According to GFN1-xTB (tight binding), rocksalt CTi (uniaxial [111] strain of +2%, laterally clamped) has a softest optical mode frequency at q = 0 (negative if unstable) of 357.6 cm^-1.
At the r²SCAN level, AlBaGa2Ge (Imm2, No. 44) shows a volume-normalized absorption cross section of a small nanosphere in water (400–700 nm) of 11 μm²/μm³ and a volume-normalized absorption cross section of a small nanosphere in water (700–1350 nm) of 3.9 μm²/μm³.
At the MACE-MPA-0 (machine-learned potential) level, MgNi (P6_3/mmc, No. 194) shows an average volume per atom of 14.6 A^3/atom.
According to r²SCAN, Fe3Pd (P4/mmm) has a Fe 3d electron count per atom (filled states) of 6.7, a centre of gravity of the occupied Fe 3d states with respect to the Fermi energy of -2.97 eV, a Pd 4d electron count per atom (filled states) of 9.3 and a centre of gravity of the occupied Pd 4d states with respect to the Fermi energy of -3.84 eV.
According to r²SCAN+rVV10, 121Sb Mössbauer spectroscopy of CsMnSb (P4/nmm, No. 129) has an isomeric shift of Sb referred to InSb of 1.30 mm/s, an antimony nuclear quadrupole coupling e²Qq of 0.49 mm/s, an electric field gradient Vzz at Sb of -1.12 ×10²¹ V/m² and an EFG asymmetry parameter η at the Sb site of 0.00.
According to r²SCAN, La2ZnGa2 (C2/m) has a plasma energy of 2.19 eV, an rms band velocity at the Fermi level of 2.85 ×10⁵ m/s, a resistivity–mean free path product (ρλ) of 33.4 ×10⁻¹⁶ Ω m², a ħω_p,min of 2.07 eV, a largest principal plasma frequency of 2.30 eV and a resistivity scaling figure of merit ρλ for the best axis of 31.1 ×10⁻¹⁶ Ω m².
According to r²SCAN+U, the (0 1 0) facet of Ba4CoNbO8 (Cmmm, No. 65) (terminated by O over Ba2O) has a calculated surface band gap of 1.77 eV.
According to r²SCAN+rVV10, C11H19ClNNbOSi (P-1, No. 2) has a formation enthalpy of -0.32 eV/atom.
At the r²SCAN+rVV10 level, AgAsIn2Te2 (I-4m2, No. 119) shows a calculated direct band gap of 0.12 eV and a calculated Eg (with SOC) of 0.00 eV.
At the r²SCAN level, TeY5 (P4/mmm, No. 123) shows an average interband dielectric loss factor ε″ over the 800–2500 nm band of 32.
According to r²SCAN with HSE06 band edges, the hafnium vacancy (V_Hf) in H6HfK2 (P-62m, No. 189) (host decomposition products as atomic reservoirs) has a defect formation energy of the -4 charge state for EF at the valence band edge of 22.85 eV.
According to r²SCAN, LaNaNb2O7 (I-4m2, No. 119) has a density of states effective mass for electrons of 1.5 m0, a conduction band effective density of states Nc at 300 K of 4.5e+19 cm^-3, an energy separation between the two lowest conduction bands of 0.03 eV, a valence-band hole effective mass of 3.1 m0, a density-of-states mass md* for holes of 6.0 m0 and an effective density of states at the valence band edge at 300 K of 3.7e+20 cm^-3.
According to GGA-PBEsol, Ag2MgSe4Sn (I-42m, No. 121) has an elastic stiffness c13 of 46.37 GPa, an elastic stiffness c33 of 63.82 GPa, an elastic stiffness c44 of 18.60 GPa and an isotropic Poisson ratio (VRH) of 0.386.
According to r²SCAN+rVV10 with dielectric-dependent hybrid r²SCAN band edges, the Ge(110)/InGaAs2(100) [zincblende (110)] heterojunction (remark: not checked against measurements) has a valence band discontinuity ΔEv (positive if higher in Ge) of 0.40 eV and a conduction band discontinuity ΔEc (positive if higher in Ge) of 0.42 eV.
According to a learned potential, amorphous Al59Si41 oxide has a mass density of 2.581 g/cm³, a number density of 76.859 atoms/nm³ and an average coordination number of the cations of 4.200.
At the r²SCAN level, Al4AuGdGe2 (R-3m, No. 166) shows an elastic shear modulus of 53.5 GPa, a Young's modulus of 134 GPa, a Poisson's ratio σ of 0.25, a ρ of 6.33 g/cm³, a bulk modulus under hydrostatic loading of 90.4 GPa and a universal elastic anisotropy (AU) of 0.25.
Experimentally, Cd2O4Sn (Pbam) has a = 5.546, b = 9.888, c = 3.193 Å (diffraction, on the paper's own axes). According to B3LYP, Sr2PbO4-type Cd2O4Sn has a cell length a of 5.607 Å, a lattice parameter b of 10.141 Å and a c of 3.228 Å.
According to r²SCAN+rVV10, ScNi2(111) deposited on CuTe(001) has a work of separation per unit area of 1.88 J m-2, a shortest distance across the interface of 2.42 Å and a work function difference (ScNi2 minus CuTe) of -2.03 eV.
According to r²SCAN with HSE06 band edges, interstitial H in cristobalite-type BAsO4 (I-4) has a zero-phonon line (ZPL) for hole capture at q = 0 of 4.30 eV, a relaxation energy for hole capture in charge state 0 of 2.19 eV, a luminescence peak if a centre of charge 0 captures a hole radiatively of 2.11 eV and a 300 K emission peak width (FWHM) for capture of a VBM hole by the 0 charge state of 0.95 eV.
At the r²SCAN level, B2NbRu5Y2 (P4/mbm, No. 127) shows an elastic shear modulus of 103 GPa, a Young's modulus of 267 GPa, a Poisson's ratio σ of 0.29, a ρ of 9.18 g/cm³, a bulk modulus under hydrostatic loading of 213 GPa and a universal elastic anisotropy (AU) of 0.11.
According to HISS, Mg2STe (I-42d) has a calculated band gap of 3.77 eV.
At the r²SCAN+rVV10 level, FeGa3(001) deposited on Ba3In2O6(001) shows a work of separation per unit area of 1.50 J m-2, a shortest distance across the interface of 1.93 Å and an interface dipole of 1.32 eV.
According to r²SCAN, IrNiYb (Imma, No. 74) has a lightness in the CIE L*a*b* color space of 82, a CIELAB a* (+ red, − green) of 3, a CIELAB b* of 7 and a CIELAB chroma of 8.
According to HSE, C on O's site next to Sc on Zr's site in monoclinic ZrO2 (P21/c) (remark: C_O–Sc_Zr(+3) has rearranged away from the named sites) has an E_bind (EF at midgap, > 0 is attractive) of 1.63 eV.